Simulation summary

With r2SCAN, we obtain for tetragonal BH4Na (P42/nmc, #137) (remark: without LO-TO splitting) a top optical phonon of 2465 cm⁻¹. In the lab, BH4Na (Fm-3m) shows a highest zone-centre phonon of 2340 cm⁻¹ (powder, 295 K, Raman). With r2SCAN, we obtain for Pd3Ag2Sb2 (R-3m) an absorption of a small sphere in water (400 to 700 nm) of 19 μm²/μm³ and an absorption of a small sphere in water (700 to 1350 nm) of 4.4 μm²/μm³. With r2SCAN, we obtain for C12Dy8Rh5 (C2/m, #12) an elastic constant (C44) of 61.1 GPa, an elastic constant (C55) of 78.5 GPa, an elastic constant (C66) of 54.4 GPa, an elastic constant (C15) of -28.5 GPa, an elastic constant (C25) of 8.2 GPa and an elastic constant (C35) of -34.1 GPa. With r2SCAN, we obtain for Y5SnGe2 (I4/mcm) a mean spins with what they induce (Sn) of 0.05 μB. Calculations on Ni5Pt4Rh (P4/mmm, #123) with r2SCAN yield an interband ε2 (0.5 eV) of 88, an interband ε2 (0.75 eV) of 48, an interband ε2 (1 eV) of 40, an interband ε2 (1.25 eV) of 36, an interband ε2 (1.5 eV) of 33 and an interband ε2 (2 eV) of 23. With HSE06, we obtain for the (001) face of Mg2N2Zn (I4/mmm, #139) (top layer Mg, then N, from the bulk band edges) a surface electron affinity of 2.14 eV. Calculations on YZr2As3 (Immm) with r2SCAN yield a colour CIELAB (L*) of 65, a colour CIELAB (a*) of -1, a colour CIELAB (b*) of -5 and a colour CIELAB (C*) of 5. With r2SCAN, we obtain for La3O6Pd (R-3, #148) (at 300 K) a median free path (heat carriers) of 74 nm, a median speed (heat carriers) of 2.7 km/s and a median lifetime (heat carriers) of 20 ps.